First-principles data

According to HSE06, Cs8K8Pb15TcCl48 (P1) has a theoretical energy band gap of 3.09 eV.

According to HSE06, CsBeP (P4/nmm) has a theoretical energy band gap of 0.00 eV.

According to PBEsol, β-TeO$_3$ (shear strain of +2.25% between the [1-100] and [11-20] directions) has a theoretical energy band gap of 1.34 eV. Experimentally, unstrained TeO3 (R-3c) has a band gap of 3.1 eV (reanalysis of a published diffuse reflectance spectrum).

At the HSE06 level, KGa$_5$N$_5$H (P3m1) shows a theoretical energy band gap of 2.44 eV.

At the r2SCAN+U level, V2O3F3 (P1) shows a theoretical energy band gap of 1.21 eV.

According to r2SCAN+rVV10, CsLiMnTe$_2$ (I-4m2) has a theoretical energy band gap of 2.08 eV.

At the r2SCAN level, Ti$_2$CrFeIr$_2$Al$_2$ (P-4m2) shows a theoretical energy band gap of 0.00 eV.

According to r2SCAN-L, TiWZn$_4$ (F-43m) has a theoretical energy band gap of 0.00 eV.

According to G0W0 with spin-orbit coupling, BiO$_2$ (Pna2$_1$) has a theoretical energy band gap of 2.41 eV. Experimentally, BiO2 (monoclinic, C2/c) has an optical gap of 2.0 eV (powder, UV-Vis diffuse reflectance).

According to mBJ, Sr2LaTaO6 (R-3) has a theoretical energy band gap of 5.20 eV.

At the HSE06 level, orthorhombic GeS (Pnma) shows a theoretical energy band gap of 1.44 eV. When GeS (Pnma) is measured, the band gap is 1.7 eV (approximate value).

According to HISS, CsRbCd$_2$SbAs (Amm2) has a theoretical energy band gap of 0.69 eV.